* Ba2ZnNpO6 (Fm-3m): hybrid DFT (HSE06) calculated band gap Eg 3.75 eV
* KPuH2Br8 (P-1): hybrid DFT (HSE06) calculated band gap Eg 1.55 eV
* MgPdTeO6 (P-31c): hybrid DFT (HSE06) calculated band gap Eg 3.44 eV
* Mn₄ZnCu₃O₁₂ (Im3̄): hybrid DFT (HSE06) calculated band gap Eg 1.34 eV
* CuTi(PO4)2 (P1): hybrid DFT (HSE06) calculated band gap Eg 2.01 eV
* Mo₂WSTe₃Se₂ (Cm), -1.5% biaxial strain in the (001) plane: rVV10 calculated band gap Eg 0.87 eV
* HgNi₄Hf (F4̄3m): DFT (PBEsol) calculated band gap Eg 0.00 eV
* NaN₃ (C2/m): GW (G0W0 from r2SCAN) calculated band gap Eg 7.93 eV
* rock-salt RbI (Fm3̄m): PBE0 calculated band gap Eg 5.49 eV [lab value: band gap 6.1 eV (rocksalt)]
* PtSi₂ (Fm3̄m): hybrid DFT (HSE06) calculated band gap Eg 0.00 eV
* Zr₃B₄C (R3̄m): DFT (PBEsol) calculated band gap Eg 0.00 eV
* Al₄Sr₆As₅P₃ (P1): hybrid DFT (HSE06) calculated band gap Eg 1.89 eV
* Hf2Zr2C3 (C2/m): DFT (r2SCAN) calculated band gap Eg 0.00 eV
* ZrGeTe4 (Cmc21): r2SCAN+rVV10 calculated band gap Eg 0.46 eV [lab value: band gap 0.5 eV (photoresponse onset)]
* ZnMg₃O₄ (Pm3̄m), at 20 GPa: SCAN+rVV10 calculated band gap Eg 3.53 eV
* Ti (P6/mmm), +3.6% shear strain between [11-20] and [1-100]: DFT (PBEsol) calculated band gap Eg 0.00 eV [lab value: unstrained Ti (P63/mmc): band gap 0 eV (a metal, no gap)]